## AsPO4 (space group Cmcm)
r²SCAN results
volume: 13.3 Å³/atom
measured: AsPO4 (Pnma): volume 12.71 Å³/atom (diffraction)

## orthorhombic Cu₂ZnSiS₄, Tm-for-Cu substitution, at the chemical potential limit most favorable to the defect
r2SCAN with HSE06 band edges results
formation energy with Fermi level at valence band top (charge +2): 0.88 eV
formation energy with Fermi level at valence band top (charge +1): 2.59 eV
formation energy with Fermi level at valence band top (charge 0): 4.05 eV
formation energy with Fermi level at valence band top (charge -1): 6.81 eV
formation energy with Fermi level at valence band top (charge -2): 9.12 eV

## cubic MgHfRuRh (space group F-43m, No. 216)
HSE results
volume: 15.8 Å³/atom

## monoclinic NbW3Se6Te2 (space group Pm, No. 6)
r2SCAN+rVV10 results
lattice constant a: 5.886 Å
lattice constant b: 3.401 Å
lattice constant c: 13.37 Å

## rhombohedral ScSb3Te6 (space group R-3m, No. 166)
HSE06 + SOC results
undoped carriers of each sign (600 K): 2.4e+16 per cm³
undoped carriers of each sign (900 K): 9.5e+17 per cm³

## triclinic RbCuHg2I6 (space group P1, No. 1)
r2SCAN+rVV10 results
mean Bader charge (Rb): 0.84 e
mean Bader charge (Cu): 0.39 e
mean Bader charge (Hg): 0.44 e
mean Bader charge (I): -0.35 e

## orthorhombic MgCu2Ge (space group Pnma, No. 62)
r²SCAN results
plasma energy in r2SCAN: 3.34 eV
resistivity at 300 K of a square wire 8 nm wide in r2SCAN: 46.6 μΩ cm
phonon-limited resistivity at 77 K by Ziman's formula in r2SCAN: 7.02 μΩ cm
Drude lifetime of the electrons at 300 K in r2SCAN: 12.3 fs
rise of the phonon-limited resistivity with temperature at 300 K in r2SCAN: 0.351 % per K
ratio of the highest to the lowest resistivity by direction: 1.84

## tetragonal Ca4Zr3O10 (space group I4/mmm, No. 139)
SCAN0 results
theoretical band gap: 5.88 eV

## orthorhombic Rb2KWO3F3 (space group Fmm2, No. 42)
HSE results
theoretical least direct gap: 5.05 eV
theoretical band gap with spin-orbit coupling: 4.92 eV
theoretical least direct gap with spin-orbit coupling: 5.01 eV

## cubic Tm3InC (space group Pm-3m, No. 221)
r²SCAN results
density: 9.45 g/cm³
energy above competing phases: -169 meV/atom
states at Fermi level: 0.07 per eV per atom

## La2Co3RuSi4 (space group P-4m2)
r²SCAN results
quadrupole coupling size (Ru): 23.3 MHz
highest NQR line (Ru): 6.99 MHz

## Pb2MgSnS4 (space group P2/m)
HLE17 results
theoretical smallest direct gap: 0.708 eV